DFT results

With HSE06@PBE, we obtain for lutetium yttrium oxide (LuYO3) in P3m1 a theoretical minimum vertical band gap of 6.119 eV.
Calculations on magnesium zinc oxide (MgZnO2) in P3m1 ((0001) biaxial strain, ε∥ = +1.5%, ε⊥ = 0) with HSE06@PBE yield a theoretical minimum vertical band gap of 3.497 eV. Experimentally, MgZnO2 (alloy, P63mc) has a band gap of 4.5 eV (film).
With vdW-DF-cx, we obtain for the (001) surface of NaSbO2 in C2/c (10.9 Å film) a theoretical minimum vertical band gap of 1.723 eV.
Calculations on a copper indium disulfide(11-20) slab in P3m1 (7.9 Å thick film) with PBE+D3(BJ) yield a theoretical minimum vertical band gap of 0.352 eV. Measurements on bulk CuInS2 (tetragonal, I-42d) find a band gap of 1.5 eV (direct).
With GW (G₀W₀@PBE), we obtain for cubic SrF2 in Fm-3m (at 20 GPa) a theoretical minimum vertical band gap of 11.29 eV.
With GW (G₀W₀@PBE), we obtain for scandium aluminum nitride (ScAlN2) in P4/mmm (under uniaxial strain of +1.2% in the [110] direction) a theoretical minimum vertical band gap of 1.716 eV.
Calculations on GeO4Sn2Zn in Cm with LDA yield a theoretical minimum vertical band gap of 1.215 eV.
With GGA-PBEsol, we obtain for gallium aluminum antimonide (GaAlSb2) in P-4m2 a theoretical minimum vertical band gap of 0.491 eV.
With HSE, we obtain for GeHfO6Si in P2 a theoretical minimum vertical band gap of 6.363 eV.
Calculations on barium lead zirconium oxide (BaPbZr2O6) in Pmm2 with GW (G₀W₀@PBE) yield a theoretical minimum vertical band gap of 4.616 eV.
With HSE, we obtain for cesium lanthanum zirconium oxide (CsLaZr2O6) in Amm2 a theoretical minimum vertical band gap of 5.002 eV.
With GGA-PBEsol, we obtain for zirconium oxide sulfide in P-4m2 (P = 10 GPa) a theoretical minimum vertical band gap of 2.050 eV.
Calculations on rocksalt barium monoselenide in Fm-3m with GW (G₀W₀@PBE) yield a theoretical minimum vertical band gap of 3.324 eV. Experiment gives it a smallest direct gap of 3.66 eV (NaCl type, single crystal, 2 K, direct gap at X point).
With PBEsol+U, we obtain for tetragonal spinel lithium zinc niobate a theoretical minimum vertical band gap of 4.106 eV.
Calculations on Nowotny–Juza lithium zinc arsenide (P = 12 GPa) with HSE06@PBE yield a theoretical minimum vertical band gap of 2.422 eV. When LiZnAs (F-43m) at ambient pressure is measured, the band gap is 1.5 eV (direct).
Calculations on aluminium arsenide (under biaxial strain of -2.4% in the (110) plane) with HSE06@PBE yield a theoretical minimum vertical band gap of 2.856 eV. In the lab, unstrained AlAs (zincblende, F-43m) shows a smallest direct gap of 3.14 eV (300 K, transmission).
Calculations on cubic trilithium bismuthide with GW (G₀W₀@LDA) yield a theoretical minimum vertical band gap of 1.848 eV.
With HSE06@PBE, we obtain for GeSi in Cm a theoretical minimum vertical band gap of 1.583 eV.
With SCC-DFTB (tight binding), we obtain for hexagonal diamond Si in P63/mmc a theoretical minimum vertical band gap of 1.257 eV. Experimentally, Si (Fd-3m) has a smallest direct gap of 3.4 eV (298 K, at Γ).
With HSE, we obtain for gallium aluminum arsenide (Ga2AlAs3) in P3m1 a theoretical minimum vertical band gap of 1.355 eV.
Calculations on a sheet of PbO (-2.4% uniaxial strain in its plane, at right angles to a shortest lattice vector) with HSE03 yield a theoretical minimum vertical band gap of 3.607 eV.
Calculations on Ba2H3NO6 in P-62m with HSE yield a theoretical minimum vertical band gap of 4.552 eV.
Calculations on ZrO2 in P42/nmc with HSE06@PBE yield a theoretical minimum vertical band gap of 6.191 eV. Experiment gives ZrO2 (tetragonal, P42/nmc) a smallest direct gap of 5.87 eV (film, nanostructure, 5 nm layers in Al2O3 nanolaminate, Al2O3 absorption subtracted, optical transmission and reflection).
Calculations on LiSbTe2 in R-3m with LDA yield a theoretical minimum vertical band gap of 0.673 eV.
With LDA, we obtain for a sheet of In2Ga2Se3Te in Pm (2 layers) a theoretical minimum vertical band gap of 0.825 eV.
With HSE06@PBE, we obtain for tin molybdenum oxide (SnMoO5) in P21/m a theoretical minimum vertical band gap of 4.556 eV.
Calculations on diamond (carbon) (+1.6% strain along [001], no Poisson relaxation) with PBE0@PBE yield a theoretical minimum vertical band gap of 7.433 eV. Experiment gives unstrained C (diamond, Fd-3m) a smallest direct gap of 7.02 eV (single crystal, 295 K, type IIb, optical).
With GGA-PBE, we obtain for lithium metatantalate in P6322 a theoretical minimum vertical band gap of 3.293 eV. Measurements on LiTaO3 (R3c) find a smallest direct gap of 4.9 eV (298 K).
Calculations on Mg2SSe in P3m1 with GGA-PBEsol yield a theoretical minimum vertical band gap of 2.740 eV.
Calculations on half-Heusler NiSbSc in F-43m (+2.4% strain along [001], no Poisson relaxation) with WC yield a theoretical minimum vertical band gap of 1.218 eV.